{"compound": "chromium(II) orthosilicate (Cr2SiO4)", "space_group": "#70", "method": "revTPSS", "V/N [A^3/atom]": 10.8, "lab value": "volume 10.89 Å³/atom (diffraction)"}
{"compound": "MoW2GeC4", "space_group": "#156", "system": "+1% biaxial strain in the (11-20) plane", "method": "r2SCAN", "V/N [A^3/atom]": 12.7}
{"compound": "Au5AgMg4", "space_group": "#123", "method": "r2SCAN", "V/N [A^3/atom]": 17.5}
{"compound": "AgSO4", "space_group": "P-1", "system": "+3% biaxial strain in the (010) plane", "method": "PBEsol", "V/N [A^3/atom]": 14.5}